{"compound": "InLiO2", "space_group": "P6_3/mmc", "method": "DFT (PBEsol)", "remark": "doubtful", "harmonic mean of the directional hole effective masses [m0]": 1.772}
{"compound": "LuKF4", "space_group": "Cmcm", "method": "r2SCAN meta-GGA", "electronic part of the relative permittivity (εel)": 1.95}
{"compound": "MnK2I4", "space_group": "I-42m", "method": "r2SCAN+U", "mass density [g/cm^3]": 2.55, "formation energy with respect to competing phases [meV atom⁻¹]": 76}
{"compound": "FeReB", "space_group": "Pnma", "method": "r2SCAN meta-GGA", "largest atom-resolved magnetic moment [μB]": 2.35, "volume magnetization μ0M [T]": 0.00, "absolute value of the spin polarization at EF [%]": 0.0, "energy of the lowest non-ferromagnetic order relative to the ferromagnetic state [meV per magnetic atom]": -12.2}
{"compound": "Mg5SiAs2", "space_group": "R-3m", "method": "r2SCAN meta-GGA", "volume [Å³/atom]": 21.2}
{"compound": "Al2InN3", "space_group": "I-4m2", "method": "AM05", "theoretical energy band gap [eV]": 1.84}
{"compound": "InLi5Te4", "space_group": "I-4", "method": "HSEsol", "volume [Å³/atom]": 26.4}
{"compound": "wurtzite CdS", "space_group": "P63mc", "system": "at 4.5 GPa", "method": "r2SCAN meta-GGA", "theoretical energy band gap [eV]": 1.67, "measured": "CdS (greenockite, P63mc) at ambient pressure: band gap = 2.4 eV"}
{"compound": "Al2Mg15Ba2", "space_group": "R-3m", "method": "r2SCAN meta-GGA", "volume [Å³/atom]": 25.6}
{"compound": "Hg2Na", "space_group": "P6/mmm", "method": "PET-OMAD-S (machine-learned potential)", "lowest optical phonon frequency at Γ (imaginary shown as negative) [1/cm]": 34.65}
{"compound": "AlInP2", "space_group": "P-4m2", "system": "+2.4% biaxial strain in the (100) plane, other dimensions held", "method": "B3PW91", "theoretical energy band gap [eV]": 2.51, "measured": "Al0.5In0.5P (alloy, F-43m): smallest direct gap = 2.61 eV (film, 6e+17 carriers per cm³, p-type cladding layer in laser structure, photoreflectance)"}
{"compound": "face-centered cubic Pd", "system": "+2.25% biaxial strain in the (001) plane", "method": "DFT (PBE)", "D(E) averaged from about 0.2 eV below to about 0.2 eV above EF [states/eV per atom]": 2.077, "⟨vF⟩ [10⁵ m/s]": 3.002, "isotropically averaged Drude plasma energy [eV]": 7.454, "intraband plasma energy for polarisation parallel to the basal plane [eV]": 7.467, "unscreened plasma frequency along c [eV]": 7.427, "bulk resistivity × MFP, directional mean [10⁻¹⁶ Ω m²]": 4.139, "measured": "unstrained Pd (Fm-3m): plasma energy = 5.5 eV, plasma energy = 5.67 eV (from infrared Drude fit, optical)"}
{"compound": "Ag2CaGeS4", "space_group": "Pmn2_1", "method": "r2SCAN meta-GGA", "net magnetization [Bohr magnetons per atom]": 0.00}
{"compound": "InZnPbF7", "space_group": "P1", "method": "HSE06 hybrid DFT", "net magnetization [Bohr magnetons per atom]": 0.00}
{"compound": "GePb3C3Sn", "space_group": "Pm", "system": "+2% biaxial strain in the (100) plane, other dimensions held", "method": "MACE-MPA-0 (machine-learned potential)", "strain energy Es [meV atom⁻¹]": 8.563, "direction-averaged in-plane stress σip (positive for tension) [GPa]": 3.020}
{"compound": "Ga2ZnSe4", "space_group": "C2/m", "method": "a calculation of effective masses (r2SCAN on HSE06+D3's structure, without spin-orbit coupling)", "hole effective mass in the lightest direction [m0]": 0.29, "largest principal effective mass of holes [m0]": 2.72, "vertical energy spacing from the valence band edge to the next band below [eV]": 0.20, "minimum interband spacing to the next-higher band over near-edge electron states [eV]": 0.00, "minimum energy spacing between the highest and second-highest valence bands near the band edge [eV]": 0.00}
{"compound": "FrTlY2Te4", "space_group": "P2/m", "method": "r2SCAN+rVV10", "mass density [g/cm^3]": 6.21, "formation energy with respect to competing phases [meV atom⁻¹]": 25}
{"compound": "SnTiMg2O6", "space_group": "R3", "method": "DFT (PBEsol)", "E_f [eV per atom]": -2.61}
{"compound": "Li7N2Cl", "space_group": "Cmmm", "method": "r2SCANh", "E_f [eV per atom]": -0.76}
{"compound": "MAX-phase Ti2CGe", "method": "DFT-LDA", "D(E) averaged from about 0.2 eV below to about 0.2 eV above EF [states/eV per atom]": 0.394}
{"compound": "AuPdCa2", "space_group": "Amm2", "method": "r2SCAN meta-GGA", "volume [Å³/atom]": 24.3}
{"compound": "Ni2NaO4", "space_group": "P2_1/m", "method": "r2SCAN+U", "mass density [g/cm^3]": 4.43, "formation energy with respect to competing phases [meV atom⁻¹]": -2}
{"compound": "Zr5Ge4", "space_group": "P6_3/mcm", "method": "r2SCAN meta-GGA", "theoretical energy band gap [eV]": 0.00}
{"compound": "Au", "space_group": "I4/mmm", "method": "SevenNet-0 (machine-learned potential)", "remark": "doubtful", "volume [Å³/atom]": 18.1, "measured": "Au (Fm-3m): volume = 16.96 Å³/atom (diffraction)"}